Calculated properties

trigonal Ti4SnSe10 [P-3m1] | r2SCAN+D3(BJ) | volume: 22.8 Å3/atom
tetragonal Zr4Au3 [I4/mmm] | DFT-r2SCAN | volume: 20.4 Å3/atom
Ca2NiPd4As3 [P-4m2] | DFT-r2SCAN | volume: 18.4 Å3/atom
monoclinic LiSbS [P2_1/m] | DFT-r2SCAN | volume: 23.4 Å3/atom
orthorhombic Al3Ga2N4P [Imm2] | DFT-HSE06 | volume: 12.2 Å3/atom
orthorhombic CaYAuTe3 [Cmcm] | r2SCAN+rVV10 | volume: 28.8 Å3/atom
tetragonal MoCoRhAl3 [P4/mmm], 1/1 SL | SevenNet-l3i5 (machine-learned potential) (remark: doubtful: it relaxed to a cell whose proportions differ from the given one's by over 8%) | volume: 13.6 Å3/atom
fluorite-type AuIn2 | TM | volume: 23.1 Å3/atom [experimental value: volume = 22.91 Å³/atom (diffraction)]
monoclinic Rb3Y2NpSe6 [C2/m] | r2SCAN+rVV10 | volume: 30.8 Å3/atom
orthorhombic Cs2BeH4 [Pnma] | DFT-r2SCAN | volume: 19.4 Å3/atom
tetragonal ZrV3N4 [I4/mmm] | DFT-PBEsol | volume: 9.4 Å3/atom
monoclinic Na2CdSnS4 [C2] | HSEsol | volume: 26.1 Å3/atom
triclinic Pt6AuB3 [P1] | DFT-r2SCAN | volume: 13.8 Å3/atom
orthorhombic Ni14RuIr [Amm2] | DFT-r2SCAN | volume: 11.1 Å3/atom
trigonal Ni2In3 [P-3m1] | SevenNet-0 (machine-learned potential) | volume: 18.1 Å3/atom [experimental value: volume = 17.65 Å³/atom (diffraction)]
hexagonal Nb3Se3S [P6_3/m] | r2SCAN+rVV10 | volume: 20.7 Å3/atom